compound  symmetry  theory  convex hull distance ΔE$_{hull}$ [meV/atom]  cohesive energy of the solid [eV atom⁻¹]  density of states at the Fermi energy [per eV per atom]  band-structure Sommerfeld coefficient γ$_{band}$ [mJ/(mol K²)]  D$_{calc}$ [g/cm3]  energy of formation including the spin-orbit interaction [eV atom⁻¹]  experiment
HfRh  Immm  r2SCAN  6  6.84  0.43  2.02  13.3  -0.945  HfRh (Pm-3m): formation enthalpy -192 kJ/mol; HfRh (phase not stated): Sommerfeld coefficient 2.5 mJ/(mol K²) (annealed 2 h at 1300 °C, low-temperature specific heat)
Mg$_{5}$ZrIr$_{6}$  Cmmm  r2SCAN  34  5.26  0.37  10.4  12.4  -0.491  -